Simulation summary

AgCuSe2 (C2/m)
functional: r²SCAN
volume: 21 Å^3/atom

Bi1.278In0.722Se3 (R-3m), random alloy
functional: r2SCAN+rVV10
volume: 28 Å^3/atom

Y2Te5 (Cmcm)
functional: r2SCAN+rVV10
volume: 30 Å^3/atom

Ge3Si (P-4m2), +1.5% [001] uniaxial strain
functional: r2SCAN-L
volume: 22 Å^3/atom

In2Ga4PBi5 (P3m1)
functional: HSE
volume: 32 Å^3/atom

Ba6Ti2Nb10Si8O51 (P1)
functional: r²SCAN
volume: 14 Å^3/atom

KScSTe (R3m)
functional: optB88-vdW
volume: 27 Å^3/atom

full-Heusler Ru2HfSn
functional: HSEsol
volume: 16 Å^3/atom

C49 hafnium digermanide
functional: r²SCAN
volume: 18 Å^3/atom
expt.: volume = 18.03 Å³/atom (diffraction)

Mg2Ir5Si3 (Cmc21)
functional: r²SCAN
volume: 14 Å^3/atom

Ta2Ru4CdSn (I41/amd)
functional: r2SCAN+rVV10
volume: 16 Å^3/atom

TiIr2In (P4/mmm)
functional: TPSS
volume: 16 Å^3/atom

C12H20Si2 (C2221)
functional: r2SCAN+rVV10
volume: 9 Å^3/atom

PbHgSn2Se4 (C2/m)
functional: r²SCAN
volume: 27 Å^3/atom

Sc2PtAu6 (C2/m)
functional: r²SCAN
volume: 18 Å^3/atom

B2 TiRu
functional: WC
volume: 14 Å^3/atom
expt.: volume = 14.42 Å³/atom (diffraction)